{"formula": "KCaYCl₆", "sg": "P-31c, No. 163", "xc": "r2SCAN+rVV10", "formation enthalpy [eV per atom]": -2.66}
{"formula": "Hf2V3Rh", "sg": "R-3m", "xc": "r²SCAN", "unit-cell edge length a [Å]": 5.132, "lattice constant c [Å]": 12.71, "density [g/cm3]": 10.52, "average nearest-neighbor distance ⟨dNN⟩ [Å]": 2.718, "distance from hafnium to the closest atom in its first coordination shell [Å]": 3.010, "longest Hf–X distance (X = first-shell neighbor) [Å]": 3.175}
{"formula": "ferroelectric LiTaO3", "sg": "R3c", "case": "at 5 GPa", "xc": "HSE06", "calculated bandgap energy [eV]": 5.56, "experiment": "LiTaO3 (R3c) at ambient pressure: optical gap 4.64 eV (single crystal, optical absorption)"}
{"formula": "Hf3NiPd3As4", "sg": "Pm", "case": "at 300 K", "xc": "r²SCAN", "median mean free path of heat carriers [nm]": 39, "median phonon group velocity (heat-carrying modes) [km s⁻¹]": 2.2, "median relaxation time τ of the heat carriers [ps]": 16}
{"formula": "TiV₄Cr", "sg": "P4/mmm, No. 123", "xc": "r²SCAN", "magnetization M [μB per atom]": 0.06}
{"formula": "NaTlSe", "sg": "Pnma, No. 62", "xc": "r2SCAN+rVV10 shifted to the HSE06 gap", "calculated onset energy in excess of the band gap Eg [eV]": 0.32, "lowest photon energy with direct absorption coefficient α_dir ≥ 10 μm⁻¹ [eV]": 2.31, "direct optical absorption coefficient α at λ = 589 nm [per μm]": 4.2, "photovoltaic efficiency limit of a 0.5 μm film from direct optical transitions [%]": 19.5}
{"formula": "Hf3N4", "sg": "C2/m", "xc": "r²SCAN", "shear modulus of elasticity [GPa]": 130, "Young's modulus [GPa]": 323, "Poisson's ratio ν": 0.24, "density [g/cm3]": 10.7, "bulk modulus (K) [GPa]": 207, "universal anisotropy": 0.28, "experiment": "Hf3N4 (cubic (c-Hf3N4), I-43d): density 13.06 g/cm³, bulk modulus 227 GPa"}
{"formula": "TiRhAs", "sg": "F-43m, No. 216", "xc": "r2SCAN+SOC", "remark": "The undoped crystal's own electrons and holes change the coefficient by 10 μV/K or more up to 10¹⁸ per cm³ at 900 K, and the second set's often at heavier doping and lower temperature too. Those values hang on the gap, and on giving electrons and holes the same relaxation time. r2SCAN usually makes a gap too narrow. HSE06 gives these bands a gap of 1.59 eV", "electrical conductivity per relaxation time σ/τ of the undoped material at 600 K [×10¹⁸ per Ω m s]": 0.00064, "electrical conductivity per relaxation time σ/τ of the undoped material at 900 K [×10¹⁸ per Ω m s]": 0.033}
{"formula": "MnNiCuGa", "sg": "F-43m", "xc": "r²SCAN", "C11 [GPa]": 164, "C12 [GPa]": 139, "C44 [GPa]": 104}
{"formula": "BaMg₄Cu", "sg": "Pmma, No. 51", "xc": "r²SCAN", "unscreened free-electron (Drude) plasma energy [eV]": 3.91, "minimum principal-axis bare plasma energy ħω_p,min [eV]": 2.46, "first (lowest) plasmon energy [eV]": 9.43, "quasi-static Q_LSPR (−ε1/ε2) at 633 nm": 0.75, "solar absorptivity of the opaque material [%]": 29, "daylight transmittance of a 10 nm film [%]": 28}
{"formula": "Rb2CaF2I2", "sg": "I4/mmm", "xc": "AK13", "hole effective mass (harmonic mean over directions) [m0]": 1.869}
{"formula": "BiP₂O₆", "sg": "Cmcm, No. 63", "xc": "r²SCAN", "number of 2p electrons per oxygen atom in filled states": 4.8, "mean energy of the filled oxygen 2p states measured from the Fermi level [eV]": -5.26}
{"formula": "Mo₂C", "sg": "P-31m, No. 162", "xc": "r²SCAN", "ωp [eV]": 4.7, "root mean square electron velocity on the Fermi surface [×10⁶ m/s]": 0.41, "Allen–Dynes logarithmically averaged phonon energy [meV]": 21, "root-mean-square phonon energy ħω_2 weighted by electron–phonon coupling [meV]": 32, "λ⟨(ħω)²⟩ [meV²]": 1100, "phonon energy at which the cumulative electron-phonon coupling λ(ω) reaches half its total [meV]": 19}
{"formula": "CeCuGe", "sg": "P6₃/mmc, No. 194", "case": "+0.8% biaxial strain in the (0001) plane", "xc": "AM05+SOC", "D(E) averaged from about 0.2 eV below to about 0.2 eV above EF [states/eV per atom]": 2.962, "largest local magnetic moment (spin contribution) [Bohr magnetons]": 0.617, "largest absolute orbital contribution to an atom's magnetic moment [Bohr magnetons]": 0.435, "experiment": "unstrained CeCuGe (P63/mmc): ordered moment 1.11 μB (for Ce, 1.5 K, neutron powder diffraction)"}
{"formula": "SrB₂HfO₆", "sg": "R-3c, No. 167", "xc": "r²SCAN", "remark": "doubtful", "hole effective mass (harmonic mean over directions) [m0]": 2.341}
{"formula": "amorphous Si3N4", "case": "Be on Si's site", "xc": "HSE06", "remark": "this method failed its lab check in oxides; a learned potential made the glass", "SD of the (0/-1) level above EV over sites [eV]": 0.89, "SD of the (-1/-2) level above EV over sites [eV]": 0.36, "SD of the (0/-2) level above EV over sites [eV]": 0.60}
{"formula": "Co2Si", "sg": "Pnma", "xc": "r²SCAN", "bulk modulus B0 [GPa]": 237}
{"formula": "Rb₅H₄Cl", "sg": "Immm, No. 71", "xc": "SevenNet-0 (machine-learned potential)", "frequency of the lowest Γ-point optical mode (negative values denote imaginary frequencies) [1/cm]": 31.58}
{"formula": "YbPb₃", "sg": "Pm-3m, No. 221", "xc": "r²SCAN", "C11 [GPa]": 69.3, "C12 [GPa]": 35.8, "C44 [GPa]": 22.1}
{"formula": "Sr₂Ge₃Se₈", "sg": "C2/m, No. 12", "case": "at 1 GPa", "xc": "GGA-PBEsol", "D(E) averaged from about 0.4 eV below to about 0.4 eV above EF [states/eV per atom]": 0.322}
{"formula": "CoGeO₂", "sg": "Cm, No. 8", "xc": "rev-vdW-DF2", "remark": "not the ground state", "formation enthalpy [eV per atom]": -1.09}
{"formula": "InNbS₂", "sg": "P-6m2, No. 187", "xc": "PBEsol+DMFT at 600 K with a fixed double counting", "percentage of magnetic-ion-derived states at the poorer edge of the DMFT gap Eg, reported as 0 if Eg is zero or set by a wide band [%]": 0.00}
{"formula": "scheelite-type LuVO₄", "sg": "I4₁/a, No. 88", "xc": "BEEF-vdW", "calculated bandgap energy [eV]": 2.48, "experiment": "LuVO4 (I41/amd): band gap 3.8 eV (single crystal)"}
{"formula": "Ga₄AlAs₃Sb₂", "sg": "R3m, No. 160", "xc": "PET-MAD-S 1.6 (machine-learned potential)", "remark": "without LO-TO splitting", "highest optical phonon frequency at Γ [1/cm]": 371}